- rhombohedral zinc iridium fluoride (ZnIrF₆) [R3̄], (011̄2) surface plane, terminated by F over 2 F, from the bulk band edges: r2SCAN meta-GGA surface ionization potential 7.67 eV
- orthorhombic YF3 [Pnma], (001) surface, ending in 2 F over F, from the bulk band edges: HSE06 hybrid DFT surface ionization potential 10.09 eV
- monoclinic GeS₃Si [P2₁/c], isolated sheet, N = 2 layers: rVV10 surface ionization potential 5.97 eV
- monoclinic C₄F₁₂N₂O₈S₄Zn(001) [P2₁/c], terminated by F (out of NOF) over F, CF, NO (out of NOF), S, OF, S, O, C, O, ZnF₄, O, C, O, S, OF, S and NOF, from the bulk band edges: HSE06 hybrid DFT surface ionization potential 8.96 eV
- post-perovskite CaO₃Sn(110), t_film = 9.0 Å: DFT-LDA surface ionization potential 6.02 eV; vs experiment: CaO3Sn (Pnma): surface ionisation energy = 8.305 eV (film, 12 nm, in situ UPS)
- orthorhombic In₃NP₂(110) [Cmc2₁], t_film = 11.5 Å: vdW-DF-C09 surface ionization potential 5.20 eV
- orthorhombic strontium bismuth oxide (Sr₂Bi₂O₅) [Pnma], (100) surface plane, terminated by O over Bi, from the bulk band edges: HSE06 hybrid DFT surface ionization potential 5.58 eV
- orthorhombic barium arsenide (Ba₅As₄) [Cmce], (100) surface plane, terminated by As over 2 Ba, from the bulk band edges: HSE06 hybrid DFT surface ionization potential 4.33 eV
- Cu2HgSiSeS3 [Cm], (010) surface, ending in Cu over S, from the bulk band edges: HSE06 hybrid DFT surface ionization potential 6.15 eV
- hexagonal C₃Ca₃IrN₃(101̄0) [P6₃/m], terminated by N over Ca, from the bulk band edges: r2SCAN meta-GGA surface ionization potential 3.35 eV
- Ti2Pt2GaSb [I-42d], (001) surface, ending in 2 Pt over Ti2GaSb, from the bulk band edges: r2SCAN meta-GGA surface ionization potential 5.03 eV
- monoclinic O₃S(001) [P2₁/c], terminated by O over O and SO, from the bulk band edges: r2SCAN+rVV10 surface ionization potential 9.69 eV
- AgCuCdGeSe4 [I-4], (103) surface, ending in Se over Ge, from the bulk band edges: r2SCAN+rVV10 surface ionization potential 5.28 eV
- trigonal barium calcium antimonide (BaCa₂Sb₂) [P3̄m1], (101̄1) surface plane, terminated by Ca over Sb, from the bulk band edges: r2SCAN+rVV10 surface ionization potential 3.62 eV
- monoclinic Mn₂O₁₄P₄Si(001) [C2/c], terminated by O over O and P, from the bulk band edges: HSE06 hybrid DFT surface ionization potential 8.40 eV
- monoclinic Sb₂Se₃Te(101) [P2₁/m]: r2SCAN+rVV10 surface ionization potential 4.65 eV
- cubic lanthanum bismuth oxide (La₃Bi₅O₁₂) [I4̄3m], (211) surface plane, terminated by La₂Bi₂O over O, from the bulk band edges: r2SCAN meta-GGA surface ionization potential 5.14 eV
- tetragonal AsIn₂P(112) [P4̄m2]: r2SCAN meta-GGA surface ionization potential 5.23 eV
- cubic vanadium iridium germanide (VIrGe) [F4̄3m], (100) surface plane, terminated by half a layer of Ir over VGe, from the bulk band edges: HSE06 hybrid DFT surface ionization potential 4.90 eV
- Hf3Ir2CuInSb2 [Imm2], (010) surface: r2SCAN meta-GGA surface ionization potential 4.05 eV
- Ca2CoSi2O7 [P-421m], (110) surface, ending in half a plane of Co over 2 O, from the bulk band edges: r2SCAN+U surface ionization potential 5.30 eV
- CsScS2 [P63/mmc], (11-20) surface, 9.6 Å film: DFT (PBEsol) surface ionization potential 3.96 eV
- RbHgBr3 [C2/m], (001) surface, 15.3 Å film: DFT-LDA surface ionization potential 6.42 eV
- orthorhombic CNNaS(011) [Pnma]: r2SCAN+rVV10 surface ionization potential 6.09 eV
- Be2ZrGeN4 [I-42m], (001) surface: r2SCAN meta-GGA surface ionization potential 5.34 eV
- zirconium titanium selenide (ZrTi₃Se₈), neutral point defect V_Se (next to 2 Ti and 1 Zr) in a sheet, 36 atoms/cell: HSE06 hybrid DFT (remark: doubtful) ionization potential 5.27 eV
- tetragonal double perovskite Sr2CdWO6 [I4/m], (001) surface, ending in half a plane of Sr over O, from the bulk band edges: HSE06 hybrid DFT surface ionization potential 5.21 eV
- rhombohedral hafnium ruthenium antimonide (Hf₂Ru₃Sb₂) [R3m], (011̄2) surface plane, terminated by 2 Sb over 2 Ru, from the bulk band edges: HSE06 hybrid DFT surface ionization potential 4.61 eV
- monoclinic N₃PTi(110) [C2/c]: r2SCAN meta-GGA surface ionization potential 6.38 eV
- At₂Pb, isolated sheet, parallel-stacked bilayer, At on top of Pb: HSE06 hybrid DFT ionization potential 6.24 eV
- tetragonal BeCu₂SiTe₄(102) [I4̄2m]: r2SCAN+rVV10 surface ionization potential 5.06 eV
- arsenopyrite-type FeSSb(100), terminated by Sb over Fe, from the bulk band edges: HSE06 hybrid DFT surface ionization potential 5.21 eV